{"formula": "Li2MgSn", "sg": "Fm-3m", "xc": "r²SCAN", "average volume per atom [Å³ per atom]": 18.3}
{"formula": "W7Ta", "sg": "Pm-3", "xc": "GFN1-xTB (tight binding)", "average volume per atom [Å³ per atom]": 17.3}
{"formula": "LiScZrO4", "sg": "P2_1", "xc": "r²SCAN", "average volume per atom [Å³ per atom]": 11.9}
{"formula": "TiRh5Ir4", "sg": "P4/mmm", "xc": "r²SCAN", "average volume per atom [Å³ per atom]": 14.0}
{"formula": "WVSi4", "sg": "P4/mmm", "xc": "GGA-PBEsol", "average volume per atom [Å³ per atom]": 13.0}
{"formula": "chalcopyrite AgAlTe2", "experiment": "volume = 29.31 Å³/atom (diffraction)", "xc": "GGA-PBE", "average volume per atom [Å³ per atom]": 31.3}
{"formula": "CsScV2O7", "sg": "R3m", "xc": "r²SCAN", "average volume per atom [Å³ per atom]": 18.2}
{"formula": "ScInGaN3", "sg": "P3m1", "case": "biaxially strained by +2.25% in the (0001) plane", "xc": "PET-MAD-S 1.6+D3(BJ) (machine-learned potential)", "average volume per atom [Å³ per atom]": 11.3}